First-principles data

KLiPu2O4 (Cmcm, No. 63)
functional: r2SCAN
net magnetization: 0.0 μB/atom

Ba2HfOS3 (Immm, No. 71), +1% biaxial strain parallel to (001)
functional: r2SCAN
E_strained − E_unstrained: 2.712 meV/atom
average in-plane normal stress (+ tensile, − compressive): 1.890 GPa

NaLi2Cu2O4 (C2/m)
functional: r2SCAN
band gap pressure coefficient: -5.7 meV/GPa
calculated band-gap deformation potential dE_g/d ln V: 0.34 eV
calculated dE_g^dir/d ln V: 0.29 eV
d(log moment)/d(log volume): 0.11
inverse volume compressibility: 58.9 GPa

C10H15LiO2S (P-1, No. 2)
functional: r²SCAN+rVV10
C11: 19.0 GPa
C12: 6.6 GPa
C13: 11.4 GPa
C22: 20.6 GPa
C23: 6.2 GPa
C33: 12.8 GPa

Y3Ni2Ru (P4/mmm, No. 123)
functional: r2SCAN
plasma frequency ωp: 4.38 eV
rms band velocity at the Fermi level: 5.26 ×10⁵ m/s
product of resistivity and mean free path: 14.4 ×10⁻¹⁶ Ω m²
smallest principal plasma frequency: 3.78 eV
largest intraband plasma frequency: 5.39 eV
ρλ product along the best axis: 10.3 ×10⁻¹⁶ Ω m²

Ag2InAlO4 (P-3m1, No. 164), fluorine on the oxygen site (FO), Wyckoff position 2d (1/3, 2/3, 0.09)
functional: HSE06
ε(+1/0) − Ev: 1.99 eV
Ec − ε(+1/0): 0.06 eV

YZr2Cu (Immm, No. 71)
functional: r2SCAN
ratio of absorption cross-section to particle volume for a small sphere suspended in water at wavelengths of 400 to 700 nm: 17 μm²/μm³
ratio of absorption cross-section to particle volume for a small sphere suspended in water at wavelengths of 700 to 1350 nm: 4.9 μm²/μm³

K3Tl3PtO8 (R-3m)
functional: r2SCAN
shear elastic modulus: 35.8 GPa
Young's modulus E: 93.3 GPa
Poisson's ratio: 0.30
crystallographic density Dx: 7.21 g/cm3
inverse volume compressibility: 76.8 GPa
universal anisotropy index A^U: 0.38

1L-MgI2/1L-PtSTe
functional: r²SCAN+rVV10 with HSE06 band edges
conduction band step from PtSTe to MgI2: 1.18 eV

LaInSn2 (P4/mmm)
functional: r2SCAN
D(EF) with spin-orbit interaction: 0.45 per eV per atom

MnFe3B4(001) slab (Pmm2, No. 25), outermost layer Fe, subsurface B, B and Mn
functional: r2SCAN
work function φ: 4.5 eV

RbBeBr3 (C2/m, No. 12)
functional: r²SCAN+rVV10
nearest-neighbour Be–Br distance: 2.14 angstrom
nearest-neighbour Rb–Br distance: 3.50 angstrom

B2 YRh (Pm-3m)
functional: r2SCAN
C11: 165 GPa
C12: 93.3 GPa
C44: 36.7 GPa

CuHg2InS4 (Pmn21, No. 31), vacant mercury site (VHg), optimal growth conditions for forming the defect
functional: r²SCAN with HSE06 band edges
formation energy ΔEf with the Fermi level at the center of the bandgap: 1.56 eV

TiTaO4 (P2/c, No. 13)
functional: OFR2
calculated energy band gap: 0.0 eV

Mn3CoAs4 (P2/m)
functional: r2SCAN
formation enthalpy: -0.4 eV/atom

Mg2Cd3S5 (R3m), Li substituting for Mg (site 1 of 2), 1 in 8
functional: vdW-DF3-opt1
ΔE_sub: 1.9 eV

AgMg2AlTe4 (I-42m, No. 121), under an applied pressure of 1.5 GPa
functional: rev-vdW-DF2
atomic volume: 31 A^3/atom

Ge5TeSe4 (C2/m), (101) surface, ending in Ge5TeSe4 over Ge5TeSe4, from the bulk band edges
functional: r2SCAN
surface ionization potential (IP): 3.9 eV

Au5Ag2In6Sb2 (P1, No. 1), neutral vacant gold site (VAu) (site 4 of 5), relative to the pure elements, supercell of 30 atoms
functional: PBEsol
ΔEf: 0.8 eV

Sc5Pd4Sn (P4/mmm, No. 123), tin-119 Mössbauer spectra
functional: r2SCAN
Sn Mössbauer isomer shift with respect to CaSnO3 or SnO2: 1.97 mm/s
QS(Sn): 1.37 mm/s
EFG Vzz (Sn): -16.5 ×10²¹ V/m²
asymmetry parameter of the electric field gradient at Sn: 0.00

Sr2MoO5 (I4mm, No. 107)
functional: r2SCAN
formation enthalpy: -2.7 eV/atom

NiRh2In3 (P-3m1, No. 164)
functional: r2SCAN
plasma frequency ωp: 4.47 eV
rms band velocity at the Fermi level: 4.91 ×10⁵ m/s
product of resistivity and mean free path: 14.0 ×10⁻¹⁶ Ω m²
smallest principal plasma frequency: 4.22 eV
largest intraband plasma frequency: 4.59 eV
ρλ product along the best axis: 12.8 ×10⁻¹⁶ Ω m²

C-type Lu2O3 (100) covered by cubic NaF (100)
functional: r²SCAN+rVV10
W_sep: 1.19 J/m^2
shortest film–substrate distance: 2.13 angstrom
dipole-induced potential shift at the interface: -0.930 eV

InGa2N3 (Cc, No. 9)
functional: r2SCAN
remark: signs depend on the cell's orientation
r33 Pockels coefficient: -1.50 pm/V
r11 Pockels coefficient: 0.83 pm/V
r62 Pockels coefficient: -0.66 pm/V
r21 Pockels coefficient: -0.64 pm/V
r13 Pockels coefficient: 0.50 pm/V
r51 Pockels coefficient: 0.47 pm/V

SmPdSi (Pnma)
functional: r2SCAN
g(EF): 0.56 per eV per atom

fluorite-type PtSn2 (Fm-3m), -1% biaxial strain in the (111) plane
functional: r2SCAN
atomic volume: 23 A^3/atom
expt.: unstrained PtSn2 (Fm-3m): volume 22.19 Å³/atom (diffraction)

Fe5Ir3 (Cmmm, No. 65)
functional: r²SCAN with spin–orbit coupling
magnetic anisotropy energy density: 2.72 MJ/m³
magnetocrystalline anisotropy energy: 0.36 meV per magnetic atom
magnetic anisotropy field HK: 3.3 T
hardness parameter κ: 0.90
upper bound on (BH)_max: 830 kJ/m³
spin part of the magnetisation: 2.04 T

La3Ga4Al7 (C2/m, No. 12)
functional: r2SCAN
C46: -3.0 GPa

Mg6MnPt5 (Immm, No. 71)
functional: r²SCAN with spin–orbit coupling
upper bound on (BH)_max: 11 kJ/m³
spin part of the magnetisation: 0.23 T

BSeF (Pm, No. 6)
functional: r²SCAN+rVV10 shifted to the HSE06 gap
absorption threshold for vertical transitions at α = 1 μm⁻¹: 5.23 eV
calculated E_onset − Eg: 0.85 eV
absorption threshold for vertical transitions at α = 10 μm⁻¹: 5.37 eV
α at 589 nm (direct transitions only): 0.00 per μm
ideal PCE at 0.5 μm absorber thickness (direct transitions only): 0.0 %

La4NiZn (P21/m, No. 11)
functional: r2SCAN
plasma frequency ωp: 2.57 eV
rms band velocity at the Fermi level: 2.78 ×10⁵ m/s
product of resistivity and mean free path: 22.2 ×10⁻¹⁶ Ω m²
smallest principal plasma frequency: 2.46 eV
largest intraband plasma frequency: 2.74 eV
ρλ product along the best axis: 20.0 ×10⁻¹⁶ Ω m²